Calculated properties

At the an independent-particle absorption spectrum (r2SCAN, shifted to HSE06's gap) level, In2GaSiSe3 in P-3m1 shows a theoretical absorption onset relative to the band gap of 0.14 eV, a birefringence at a wavelength of 589 nm of 0.063 and a refractive index at a wavelength of 589 nm of 3.11.

According to HSE06, a F interstitial in O60In40 glass (remark: this method failed its lab check; a learned potential made the glass) has a SD of the (0/-1) level above EV over sites of 0.26 eV.

At the r²SCAN level, Ti4Ru3Ir in Pmmm shows an average net Bader charge per Ti atom of 1.48 e, an average net Bader charge per Ru atom of -1.37 e and an average net Bader charge per Ir atom of -1.78 e.

At the r²SCAN level, Fr2Np3O8(TeO3)2 in P-1 shows a theoretical smallest valence-to-conduction band separation at the same k-point of 1.11 eV and a theoretical band gap in the presence of spin-orbit coupling of 0.80 eV.

According to rev-vdW-DF2, Pb3GeSe6 in Pm has an average nearest-neighbor distance around Ge (CN = 6) of 2.724 angstrom and an average nearest-neighbor distance around Pb (CN = 6) of 3.077 angstrom.

According to r²SCAN, Ni3Si2 in Fdd2 has a Re(ε) at 633 nm of 0.11 and an imaginary permittivity ε″ at 633 nm of 21.

Experimentally, BaO (Fm-3m) has a smallest direct gap of 3.98 eV (NaCl type, single crystal, 2 K, direct gap at X point) and a density of 5.992 g/cm³ (rock salt, 298 K, X-ray density). At the r2SCANh level, rock-salt barium oxide in Fm-3m shows a theoretical smallest valence-to-conduction band separation at the same k-point of 3.11 eV, a crystallographic density Dx of 6.01 g cm⁻³ and a formation energy with respect to competing phases of -520 meV per atom.

At the r2SCAN+rVV10 level, Li2ThSnCl8 in P-1 shows an E_f of -2.01 eV/atom.

According to r2SCAN+rVV10, WInOCl4 in C2/m has a mean distance between the Cl site and its first-shell neighbors of 2.363 angstrom.

At the r2SCAN+U level, MgTi2O4 in P41 shows a cell volume per atom of 11.2 Å^3/atom.

According to r²SCAN, CsKRb2Mg4P4 in I4mm (+2% biaxial strain in the (100) plane) has a theoretical electronic band gap of 1.86 eV.

At the r2SCAN+rVV10 level, a film of Fm-3m Ir(111) on P4/nmm Ta2Se(001) shows an ideal work of separation (W_sep) of 1.41 J/m2, a closest atomic contact across the interface of 2.47 angstrom and a work function of Ir minus that of Ta2Se of 1.89 eV.

At the r2SCAN+D3(BJ) level, SbOCl2Br in C2/m shows an E_f of -0.93 eV/atom.

At the r²SCAN level, LaYCo2Ge2C in Cm shows a net spin moment of 0.00 μB per atom.

At the r2SCAN+U level, CoPtIrO6 in P-31c shows a F_vib(50 K) of 70 meV per atom, a F_vib(100 K) of 69 meV per atom, a F_vib(200 K) of 61 meV per atom, a F_vib(298 K) of 45 meV per atom, a F_vib(600 K) of -37 meV per atom and a F_vib(1000 K) of -200 meV per atom.

At the r2SCAN with HSE06 band edges level, a Cu vacancy in Cu2ScGaO4 in P-3m1 (in the growth that favours it most) shows a formation energy with the Fermi level at midgap of 0.72 eV.

According to r2SCAN shifted to the HSE06 gap, MgCd2S3 in Imm2 has a refractive index extrapolated to infinite wavelength of 2.17, an electronic contribution to the dielectric constant of 4.72, a refractive index at a wavelength of 589 nm of 2.28, a Δn (long-wavelength limit) of 0.003, a birefringence at a wavelength of 589 nm of 0.003 and a V-number of 12.

According to r2SCAN+rVV10, PbSnH2Cl8 in C2/m has an electron occupation of the 6s subshell per lead atom of 2.0, a mean energy of the filled lead 6s states measured from the valence band edge of -5.95 eV, an electron occupation of the 6p subshell per lead atom of 1.2, an electron occupation of the 5s subshell per tin atom of 1.1, a mean energy of the filled tin 5s states measured from the valence band edge of -7.99 eV and an electron occupation of the 5p subshell per tin atom of 1.8.

According to r²SCAN, GdTa7O19 in P-6c2 has an energy above the convex hull of 0.0 meV per atom, an energy of cohesion of 7.41 eV/atom, a crystallographic density Dx of 8.60 g cm⁻³ and a formation energy per atom including spin-orbit coupling of -3.191 eV/atom.

According to r²SCAN, Bi3InTa4O16 in P1 has an E_f of -2.45 eV/atom.

At the HISS level, ordered Nb3Al0.5Ga0.5 in Pm-3 shows a cell volume per atom of 17.0 Å^3/atom.

In experiments on AuZn3 (Pm-3n), the formation enthalpy is -93.8 kJ/mol (298 K). According to r²SCAN, AuZn3 in P63/mmc has an E_f of -0.16 eV/atom.

At the HSE06 level, Ba2ZnO3 in Immm (+1% uniaxial strain along [100]) shows a lattice constant a of 3.761 angstrom, a b lattice parameter of 4.256 angstrom, a c-axis length of 13.22 angstrom, a crystallographic density Dx of 6.089 g cm⁻³, a mean NN distance of 2.239 angstrom and a shortest Ba–X distance (X in the first shell) of 2.685 angstrom.

At the r²SCAN level, ScHf2Co4Si4 in Immm shows an electron occupation of the 3p subshell per silicon atom of 3.1 and a band center ε_3p − EF of occupied Si states of -3.66 eV.

As measured, KAgSe (P4/nmm) has a volume of 25.84 Å³/atom (diffraction). According to r²SCAN, KAgSe in Cmcm has a cell volume per atom of 29.3 Å^3/atom.

At the r²SCAN level, PdCu5 in Amm2 shows an interband imaginary permittivity ε″ at 0.5 eV of 52, an interband imaginary permittivity ε″ at 0.75 eV of 20, an interband imaginary permittivity ε″ at 1 eV of 22, an interband imaginary permittivity ε″ at 1.25 eV of 20, an interband imaginary permittivity ε″ at 1.5 eV of 16 and an interband imaginary permittivity ε″ at 2 eV of 14.

At the r²SCAN level, SrCa2Ag in Cmcm shows a rigidity modulus of 6.8 GPa, an elastic modulus (E) of 18.4 GPa, a Poisson's ratio σ of 0.35, a crystallographic density Dx of 3.09 g cm⁻³, an inverse volume compressibility of 20.6 GPa and an A^U of 3.1.

At the r²SCAN level, Sc2Mg3AgAu2 in P-4m2 (remark: metallic, and in good metals electrons carry most of the heat) shows a Pugh ratio (K/G) of 2.21, a longitudinal elastic wave velocity (vl) of 4.25 km s⁻¹, a vt of 2.26 km s⁻¹, a Debye velocity of 2.52 km s⁻¹, a Debye temperature of 282 K and a minimum lattice thermal conductivity κ_min of 0.69 W/m·K.

At the r2SCAN+rVV10 level, C4H10Cl2FeN2 in C2/c shows a bulk modulus B0 of 23 GPa.

According to r2SCAN+rVV10 shifted to the HSE06 gap, KGaHfCl6 in P-31c has a refractive index extrapolated to infinite wavelength of 1.84, an electronic contribution to the dielectric constant of 3.39, a refractive index at a wavelength of 589 nm of 1.89, a Δn (long-wavelength limit) of 0.030, a birefringence at a wavelength of 589 nm of 0.032 and a V-number of 21.

When ZnS (hexagonal, P63mc) is measured, the linear thermal expansion coefficient is 6.5 10⁻⁶/K (in the basal plane). When ZnS (α (hexagonal), P63mc) is measured, the linear thermal expansion coefficient is 4.59 10⁻⁶/K (single crystal, along c). At the r²SCAN level, 8H-ZnS in P63mc shows an a-axis CTE at 300 K of 7.1 ×10⁻⁶ K⁻¹, a linear thermal expansion coefficient αb at 300 K of 7.1 ×10⁻⁶ K⁻¹ and a lattice thermal expansion coefficient (1/c)(dc/dT) at 300 K of 7.1 ×10⁻⁶ K⁻¹.

At the r2SCAN+rVV10 with HSE06 band edges level, an Ag vacancy in Ag2CdSiTe4 in I-42m shows a (0/-1) acceptor level above the valence band of 0.04 eV and a (0/-1) acceptor level below the conduction band of 1.07 eV.